## IrCuAl2 (space group P63mc)
DFT-r2SCAN results
intrinsic resistivity at 300 K: 13.9 micro-ohm cm

## ordered W0.25Mo0.75 (space group R-3m)
DFT-r2SCAN results
intrinsic resistivity at 300 K: 5.5 micro-ohm cm

## Zr4C2SbTe (space group P-6m2)
DFT-PBEsol results
intrinsic resistivity at 300 K: 26.3 micro-ohm cm

## Co2AgSi2 (cobalt silver silicide) (space group P4/mbm)
DFT-PBEsol results
intrinsic resistivity at 300 K: 12.8 micro-ohm cm

## HfRu2Ga intermetallic (space group P4/mmm)
DFT-r2SCAN results
intrinsic resistivity at 300 K: 11.3 micro-ohm cm

## Ta3W2Ti intermetallic (space group P3m1)
DFT-r2SCAN results
intrinsic resistivity at 300 K: 24.7 micro-ohm cm

## Sc6S5 (scandium sulfide) (space group C2/m)
DFT-r2SCAN results
intrinsic resistivity at 300 K: 64.0 micro-ohm cm

## Zr2NbC2 (zirconium niobium carbide) (space group C2/c), fixed Ta2NbC2 cell
DFT-PBEsol results
intrinsic resistivity at 300 K: 31.4 micro-ohm cm

## DyZn12 intermetallic (space group I4/mmm)
DFT-r2SCAN results
intrinsic resistivity at 300 K: 10.0 micro-ohm cm

## 1T-TiTe2 (space group P-3m1)
PBEsol + SOC results
intrinsic resistivity at 300 K: 48.0 micro-ohm cm
expt.: resistivity = 439 μΩ cm (single crystal, 295 K)

## ScZrAl4 (space group F-43m)
DFT-r2SCAN results
intrinsic resistivity at 300 K: 17.0 micro-ohm cm

## Zr4CN3 (space group P6_3/mmc)
DFT-r2SCAN results
intrinsic resistivity at 300 K: 26.6 micro-ohm cm